First-principles data

Q: What does HSE06 give for Hf2Pt2InBi (I-42d)?
A: The calculated minimum direct band gap is 1.05 eV, the calculated fundamental gap including spin–orbit effects is 0.95 eV and the calculated spin-orbit-corrected direct band-gap energy is 0.95 eV.

Q: What does r2SCAN + spin-orbit coupling give for Li8Ti4O11 (P1)?
A: The band gap E_g including spin-orbit coupling (r2SCAN) is 0.64 eV.

Q: What does r2SCAN shifted to the HSE06 gap give for CaMg2Se3 (Immm)?
A: The zero-frequency electronic refractive index is 2.39, the ε_inf is 5.70, the 589 nm refractive index is 2.51, the zero-frequency electronic birefringence Δn(0) is 0.009, the Δn at 589 nm is 0.014 and the V-number is 15.

Task: estimate the r2SCAN+rVV10 result for Bi2GeS5 (P-1).
Answer: ρ_calc 5.26 g/cm^3, E_hull (compound itself excluded from the hull) 70 meV/atom and cohesive energy (E_coh) 3.43 eV per atom

In the lab, unstrained RuAl2 (Fddd) shows a band gap of 0.3 eV (polycrystal, 95% dense, Arrhenius fit of resistivity above 500 K).
Q: What does optB86b-vdW give for RuAl2 (Fddd) (-2% biaxial strain in the (001) plane)?
A: The calculated energy band gap is 0.00 eV.

Task: estimate the r2SCAN result for the Mo3Si/AlAs(001) interface.
Answer: interfacial energy γ 1.74 J m-2

Task: estimate the SCAN+rVV10 result for Ti6VCrMn8 (I4/mmm, No. 139).
Answer: calculated energy band gap 0.00 eV

Task: estimate the r2SCAN+rVV10 shifted to the HSE06 gap result for C10H7Br2NO2 (P-1).
Answer: n (λ = 589 nm, E at 26° to b) 1.56, refractive index at 589 nm in a direction 9° from the a axis 2.00 and refractive index at 589 nm at 23° to the c axis 2.13

Experimentally, HfB2O5 (P21/c) has a bulk modulus of 223 GPa (single crystal, synchrotron single-crystal X-ray diffraction in a diamond anvil cell).
Task: estimate the PET-OMAD, Reuss's bound at 300 K, on a structure that the potential relaxed and DFT didn't result for HfB2O5 (P21/c).
Answer: bulk elastic modulus 214 GPa

Task: estimate the r2SCAN result for Hf6RuBi2 (P-62m, No. 189).
Answer: plasma frequency 3.26 eV, v_F,rms 3.89 ×10⁵ m/s, bulk resistivity × electron mean free path 18.7 ×10⁻¹⁶ Ω m², smallest intraband plasma frequency 1.79 eV, largest intraband plasma frequency 5.06 eV and electrical resistivity times electron mean free path (ρ·λ) for transport along the best axis 7.94 ×10⁻¹⁶ Ω m²

Task: estimate the r2SCAN+rVV10 result for the 119Sn Mössbauer spectrum of AgInSn2Se6 (C2/c).
Answer: Sn IS vs. CaSnO3 or SnO2 1.70 mm/s, Sn quadrupole splitting -0.47 mm/s, tin electric field gradient (V_zz) 5.46 ×10²¹ V/m² and EFG asymmetry (Sn) 0.51

Task: estimate the r2SCAN+rVV10 result for CdIn2GeN4 (I-42m, No. 121).
Answer: κ_ph,a (300 K, r2SCAN BTE) 37.99 W/m·K, b-axis lattice thermal conductivity at 300 K from the Boltzmann transport equation with r2SCAN 37.99 W/m·K, lattice thermal conductivity κ_L in the c direction at 300 K from the phonon BTE with the r2SCAN functional 33.64 W/m·K, phonon mean free path at 50% cumulative lattice thermal conductivity at 300 K (BTE, r2SCAN) 230.6 nm, lattice contribution to the thermal conductivity at 300 K (directional average, single isotope per element, r2SCAN + BTE) 38.57 W/m·K and relative weight of four-phonon processes in the scattering of heat-conducting phonons at 300 K (r2SCAN Boltzmann transport) 5.7 %

Task: estimate the r2SCAN+U+rVV10 result for Cs2VBr4Cl2 (Fmmm, No. 69).
Answer: cell volume per atom 31.7 Å^3/atom

Task: estimate the r2SCAN result for Ti2NiPd9 (P4/mmm, No. 123).
Answer: worst-axis resistivity scaling figure of merit ρ_0 × λ 27.6 ×10⁻¹⁶ Ω m²

Q: What does r2SCAN give for Hf2NiIr (P2_1/m, No. 11)?
A: The shortest Hf–Ni bond length is 2.65 Å and the shortest Hf–Ir bond length is 2.71 Å.

Task: estimate the r2SCAN+U result for CuMg2WO6 (P21/c).
Answer: AFM–PM transition temperature T_N 15 K, magnetic transition temperature (MFA) 32 K, θ_CW -24 K, bandwidth of the spin-wave dispersion 19 meV, fastest spin-wave speed 12 km s⁻¹ and spin-wave velocity along the slowest direction 0.72 km s⁻¹

Q: What does r2SCAN+rVV10 give for Ba4BiSbO (I4mm, No. 107) (T = 600 K)?
A: The phonon frequency at 50% of cumulative κ_lat (grain size 100 nm) is 36 cm-1 and the phonon frequency at 90% of cumulative κ_lat (grain size 100 nm) is 132 cm-1.

Task: estimate the r2SCAN result for AuInS2 (R-3m) (at 300 K).
Answer: κ_ph 10 W/m·K, isotope-pure lattice thermal conductivity (LTC) 10 W/m·K, lattice thermal conductivity of a polycrystal with 100 nm grains 5.3 W/m·K, lattice thermal diffusivity 6.4 mm²/s, constant-volume volumetric heat capacity ρc_v 1.59 MJ/(m³ K) and heat-capacity-weighted anharmonic phonon linewidth as a percentage of frequency 1.6

Task: estimate the r2SCAN result for interstitial H in LaCrO3 (Pnma).
Answer: H binding energy (one added atom) -2.63 eV, lattice volume expansion due to a single hydrogen interstitial 10.4 Å³ and ΔM_tot of the cell on adding one H atom 1 μ_B

Task: estimate the r2SCAN+rVV10 result for a film of hexagonal Mg(0001) on cubic LaSb(100).
Answer: W_sep 0.878 J m-2, shortest interatomic distance across the interface 2.88 Å and ΔΦ (Mg relative to LaSb) -0.0241 eV

Task: estimate the SevenNet-l3i5 (machine-learned potential) result for FeNi4Zn3 (P4/mmm).
Answer: Hill shear modulus 48.04 GPa, modulus of elasticity (Hill average) 130.5 GPa, C11 218.0 GPa, C12 95.63 GPa, C13 142.0 GPa and C33 181.6 GPa

Task: estimate the HSE06 result for CsCuPaSe3 (Cmcm).
Answer: calculated energy band gap 2.12 eV

Q: What does r2SCAN shifted to the HSE06 gap give for K2ZnSi4O10 (P2_12_12_1, No. 19)?
A: The zero-frequency electronic refractive index is 1.53, the ε_inf is 2.33, the 589 nm refractive index is 1.54, the zero-frequency electronic birefringence Δn(0) is 0.001, the Δn at 589 nm is 0.001 and the V-number is 74.

Q: What does r2SCAN+rVV10 give for a film of cubic HfMo2(111) on cubic HfO2(111)?
A: The shortest interatomic distance across the interface is 2.10 Å and the interface dipole (ID) is -0.14 eV.